compound & space group & theory & bulk elastic modulus [GPa] & measured \\
\hline
Na(H2SO4)3(HSO4) & P1 & r²SCAN+rVV10 & 21 & - \\
K4In2Si8O21 & P21/c & r²SCAN & 53 & - \\
NiVSe₄ (nickel vanadium selenide) & Cm & r²SCAN+rVV10 & 41 & - \\
C15 NbCr2 & Fd-3m & r²SCAN+rVV10 & 248 & bulk modulus 229.4 GPa (experiment quoted from Chu et al. 1995) \\